| Crystal | Space group | System | Method | Remark | Result | measured |
|---|---|---|---|---|---|---|
| Be2CdS2Se | Imm2 | uniaxially strained by +0.8% along [100] | r²SCAN | - | total (electronic + ionic) dielectric constant 8.9 | - |
| TaSc2FeS6 | P3m1 | - | r²SCAN+rVV10 | - | magnetization M 0.00 Bohr magnetons per atom | - |
| Zn2Pd8As | Immm | - | r²SCAN | - | V/N 15.1 Å³ per atom | - |
| Al3MnV12 | Pmmm | - | r²SCAN | - | vanadium 3d occupation number per atom 4.0; DOS-weighted average of E − EF over occupied V 3d states -1.48 eV; manganese 3d occupation number per atom 5.7; DOS-weighted average of E − EF over occupied Mn 3d states -2.39 eV; aluminum 3p occupation number per atom 2.6; DOS-weighted average of E − EF over occupied Al 3p states -2.66 eV | - |
| CoFeCaC2 | I-4m2 | (100) face, 5.1 Å thick film | r²SCAN | - | average nearest-neighbor distance ⟨dNN⟩ 2.005 angstrom; slab thickness d between the centres of the outermost atoms 3.689 angstrom; separation of the closest pair of atoms 1.750 angstrom | - |
| SnCuLa3Se7 | P6_3 | v_Sn, growth conditions most conducive to defect formation | r²SCAN+rVV10 with HSE06 band edges | further charges may be stable | energy of defect formation with the Fermi level at the gap centre 2.41 eV | - |
| C14H9Cl2N | P-1 | - | r²SCAN+rVV10 | - | carbon 2p occupation number per atom 2.8; normalized first moment of the occupied C 2p projected density of states about the VBM -5.06 eV; hydrogen 1s occupation number per atom 0.7; normalized first moment of the occupied H 1s projected density of states about the VBM -5.90 eV; nitrogen 2p occupation number per atom 3.5; normalized first moment of the occupied N 2p projected density of states about the VBM -3.85 eV | - |
| Au3Mn2Sb3 | P-1 | - | r²SCAN+rVV10 | - | magnetization M 0.00 Bohr magnetons per atom | - |
| Mo2Nb2Ba3O12 | Ama2 | - | GGA-PBEsol | - | modulus of rigidity 113 GPa; E 285 GPa | - |
| Ir2Ba2S5 | Pca2_1 | - | r²SCAN | - | calculated density 6.60 g cm⁻³; energy relative to the most stable decomposition products 61 meV atom⁻¹; E_coh per atom 4.99 eV atom⁻¹ | - |
| Mg2NiSi2 | C2/m | - | r²SCAN | - | wavelength of the dip in R(λ) 580 nm; reflectance at the dip minimum 43 % | - |
| Au3Rh2Y3 | P-62m | - | r²SCAN | - | density of states at the Fermi level with spin-orbit coupling 0.46 per eV per atom | - |
| calcium nitride fluoride | R-3m | - | mTASK | - | calculated minimum vertical band gap 4.005 eV | - |
| CsCl-type magnesium oxide | - | - | GGA-PBEsol | - | V/N 9.1 Å³ per atom | MgO (Fm-3m): volume 9.35 Å³/atom (300 K, diffraction) |
| ML MoS2 on a Ti(11-20) electrode | - | - | r²SCAN+rVV10 | the sheet didn't stay whole | work per unit area to rigidly separate the interface 5.178 J/m^2; equilibrium interlayer distance deq 1.647 angstrom; contact work function 3.286 eV; sheet-induced vacuum level shift 1.944 eV | - |
| zircon lutetium orthovanadate | - | -3% (001) biaxial strain | mTASK | - | calculated minimum vertical band gap 4.088 eV | unstrained LuVO4 (I41/amd): band gap 3.8 eV (single crystal) |